Calculated properties

SrCaCu₂Ga₂ [P3̄m1] by DFT-r2SCAN → resistivity times mean free path, ρλ (along c) 22.20 10⁻¹⁶ Ω m²
Ce2(SeO3)3 [Pnma] by r2SCAN+U → formation energy -2.11 eV/atom
Ba2ZnO3 [Immm] by DFT (LDA) → volume 16.6 Å³/atom; vs experiment: Ba2ZnO3 (C2/c): volume = 17.36 Å³/atom (diffraction)
Ca₃ScPt₄ [P4/mmm] by DFT-r2SCAN → mean Bader basin volume (Ca) 12.5 Å³, mean Bader basin volume (Sc) 10.1 Å³, mean Bader basin volume (Pt) 28.1 Å³
ordered Cd₀.₈Zn₀.₂Te [I4̄], (100) surface, 15.2 Å film by PET-OMAD-S (machine-learned potential) → surface energy 0.50 J/m2
Ta₂Au [P4₂/mnm] by DFT-r2SCAN → density 17.64 g/cm³, energy above competing phases 71 meV/atom, cohesive energy 6.52 eV/atom, states at Fermi level 0.79 per eV per atom
SrCaS₂O₈ [R3̄] by PBEsol+D3(BJ) → calculated band gap 6.17 eV
NbZr₅N₆ [P4/mmm] by PBEsol+DMFT → largest lasting moment of a d shell in the paramagnet 0.125 μB, largest instantaneous moment of a d shell 1.614 μB, mass enhancement of the quasiparticles 1.040
Ag(100) with a CaZrO₃(010) overlayer by r2SCAN+rVV10 (remark: this method missed its lab check) → electronic permittivity of the film along the normal 4.23
MgCu₅Sn [P4/mmm] by DFT-HSE06 → volume 15.2 Å³/atom
La₃Ni₃Si₇ [Amm2], (011) surface, outermost layer a half layer of La, subsurface Si, Ni, Si, La, Si and Si by DFT-r2SCAN → work function 3.35 eV
BaZn(PO₄)F [P2₁/c] by DFT-PBEsol → calculated least direct gap 4.21 eV
CaMoO₃(SeO₃) [P1̄] by DFT-r2SCAN → gap slope with pressure -4.7 meV/GPa, calculated gap slope with log volume 0.31 eV, calculated least direct gap slope with log volume 0.53 eV, hydrostatic bulk modulus 65.8 GPa
Mg(VO)₂(PO₄)₂ [C2/m] by r2SCAN+U and HSE06 → static dielectric constant 7.2
Li₃NpS₄ [Fmmm] by DFT-r2SCAN → density of states within about 0.4 eV of the Fermi level 0.310 states/eV per atom, spin polarisation near the Fermi level 99.71 %, largest spin moment on one atom 2.560 μB
NaAgSr₂Cl₆ [R3] by r2SCAN+rVV10 → field gradient Vzz (Na) 0.138 ×10²¹ V/m², field gradient's asymmetry (Na) 0.00, quadrupole coupling size (Na) 0.347 MHz, highest NQR line (Na) 0.174 MHz, field gradient Vzz (Ag) 1.20 ×10²¹ V/m², field gradient's asymmetry (Ag) 0.00